- Co$_{2}$InAlO$_{6}$ (Pnma), ISPIN = 1: r2SCAN+U volume 9.3 A^3/atom
- BiGaO$_{4}$ (P2/c), ISPIN = 1: r2SCAN volume 11.5 A^3/atom
- Ba$_{2}$UCrO$_{6}$ (Fm$\bar{3}$m): r2SCAN volume 14.4 A^3/atom
- LaAg3Al2 (P6/mmm): HSE06 volume 20.5 A^3/atom; vs observed: volume = 20.21 Å³/atom (diffraction)
- Na$_{3}$FeRh$_{2}$O$_{6}$ (C2/m): r2SCAN+U volume 10.7 A^3/atom
- Y$_{3}$NiRu$_{2}$ (P4/mmm): r2SCAN volume 19.4 A^3/atom
- Mg2HgZn2Te5 (R3m): r2SCAN+D3(BJ)+SOC volume 31.3 A^3/atom
- Sc$_{2}$PBi (P6$_{3}$/mmc), under 1 GPa: vdW-DF3-opt1 volume 21.6 A^3/atom
- MnFePt$_{2}$Ni$_{7}$ (Cm): PBEsol volume 11.6 A^3/atom
- Ga6AsSb5 (P3m1): PBEsol volume 27.6 A^3/atom
- SrHf(AsO$_{4}$)$_{2}$ (C2/m): r2SCAN volume 14.8 A^3/atom
- Mn2Ru(CN)6 (P-31m): r2SCAN volume 14.1 A^3/atom
- RbPuCl$_{5}$ (C2/c): r2SCAN+U volume 34.5 A^3/atom
- La$_{4}$PdIn (C2/c): r2SCAN volume 31.1 A^3/atom
- GaHBr (C2/m): PBEsol volume 25.8 A^3/atom
- MnFe$_{3}$N$_{4}$ (P$\bar{4}$3m): PBEsol volume 9.3 A^3/atom